1. orthorhombic MgRuAl (space group Pmmm, No. 47): PBEsol+DMFT electronic specific heat coefficient 8.814 mJ/(mol K²)
2. monoclinic Ru2CuAl3 (space group P2/m, No. 10): PBEsol+DMFT electronic specific heat coefficient 5.448 mJ/(mol K²)
3. tetragonal Cr4In (space group I4/m, No. 87): PBEsol+DMFT electronic specific heat coefficient 17.070 mJ/(mol K²)
4. trigonal Rh2In3 (space group P-3m1, No. 164): PBEsol+DMFT electronic specific heat coefficient 8.105 mJ/(mol K²)
5. LuTi2Ga4 (space group I4/mmm): PBEsol+DMFT electronic specific heat coefficient 16.450 mJ/(mol K²)
6. trigonal CoPt (space group P-3m1, No. 164): PBEsol+DMFT electronic specific heat coefficient 44.84 mJ/(mol K²)
7. trigonal Ta2MoSe2Te4 (space group P3m1, No. 156): PBEsol+DMFT electronic specific heat coefficient 20.619 mJ/(mol K²)
8. hexagonal MoP, (11-20) biaxial strain, ε = -1%: PBEsol+DMFT electronic specific heat coefficient 2.012 mJ/(mol K²); vs experimental value: MoP (P-6m2): Sommerfeld coefficient = 2.38 mJ/(mol K²) (from the heat capacity, on a single crystal)
9. infinite-layer SrCuO2 (space group P4/mmm): PBEsol+DMFT electronic specific heat coefficient 2.812 mJ/(mol K²)
10. hexagonal TaVCN (space group P63mc, No. 186): PBEsol+DMFT electronic specific heat coefficient 5.080 mJ/(mol K²)
11. tetragonal Ni5GaSe2 (space group I4/mmm, No. 139), -3% (001) biaxial strain, out-of-plane dimension fixed: PBEsol+DMFT electronic specific heat coefficient 11.472 mJ/(mol K²)
12. V2Pd (space group P4/nmm): PBEsol+DMFT electronic specific heat coefficient 8.148 mJ/(mol K²)
13. monoclinic V2ReS3Se3 (space group Cm, No. 8): PBEsol+DMFT electronic specific heat coefficient 23.148 mJ/(mol K²)
14. ZrTaSi, slab model of the (001) surface, around 7 Å in thickness, indices relative to the ordered structure's axes, outermost Zr exchanged for Ti: PBEsol+DMFT electronic specific heat coefficient 6.555 mJ/(mol K²)
15. orthorhombic CaFeSi2 (space group Cmcm, No. 63), in the unit cell of CaFeGe2: PBEsol+DMFT electronic specific heat coefficient 21.376 mJ/(mol K²)
16. Mn13CoIr2 (space group P4/mmm): PBEsol+DMFT electronic specific heat coefficient 118.54 mJ/(mol K²)
17. monoclinic CoCu2Al (space group C2/m, No. 12): PBEsol+DMFT electronic specific heat coefficient 12.176 mJ/(mol K²)
18. Pd3S2 (space group R32): PBEsol+DMFT electronic specific heat coefficient 4.765 mJ/(mol K²)
19. atokite (Pd3Sn), (110) biaxial strain, ε = +1%: PBEsol+DMFT electronic specific heat coefficient 1.560 mJ/(mol K²)
20. orthorhombic Y2NiP (110) surface (space group Amm2, No. 38), 8.3 Å thick film: PBEsol+DMFT electronic specific heat coefficient 5.388 mJ/(mol K²)
21. MnP-type VS, (010) biaxial strain, ε = -1.6%: PBEsol+DMFT electronic specific heat coefficient 6.484 mJ/(mol K²)
22. Co3Cu5 (space group P4/mmm): PBEsol+DMFT electronic specific heat coefficient 91.36 mJ/(mol K²)
23. cubic TiW2Mn (110) surface (space group F-43m, No. 216), 4.3 Å thick film: PBEsol+DMFT electronic specific heat coefficient 10.660 mJ/(mol K²)
24. tetragonal Pd6AuCu (space group P4/mmm, No. 123): PBEsol+DMFT electronic specific heat coefficient 24.480 mJ/(mol K²)
25. cubic YRhPdIn (space group F-43m, No. 216): PBEsol+DMFT electronic specific heat coefficient 6.936 mJ/(mol K²)
26. tetragonal PtNi2Zn (space group I-4m2, No. 119): PBEsol+DMFT electronic specific heat coefficient 29.492 mJ/(mol K²)
27. Sc3RuPt2 (space group P4/mmm): PBEsol+DMFT electronic specific heat coefficient 5.550 mJ/(mol K²)
28. tetragonal WRu4Al3 (space group I4/mmm, No. 139): PBEsol+DMFT electronic specific heat coefficient 5.384 mJ/(mol K²)
29. tetragonal MgNiSi (100) surface (space group P4/nmm, No. 129), 5.8 Å thick film: PBEsol+DMFT electronic specific heat coefficient 5.154 mJ/(mol K²)
30. tetragonal ZnFeSb (space group P4/nmm, No. 129), in the unit cell of CuFeSb: PBEsol+DMFT electronic specific heat coefficient 25.194 mJ/(mol K²)
31. orthorhombic KCaNb2O6 (space group Cmmm, No. 65), +3% shear deformation between [010] and [001]: PBEsol+DMFT electronic specific heat coefficient 6.25 mJ/(mol K²)
32. monoclinic MoP2 (space group P21, No. 4): PBEsol+DMFT electronic specific heat coefficient 1.443 mJ/(mol K²)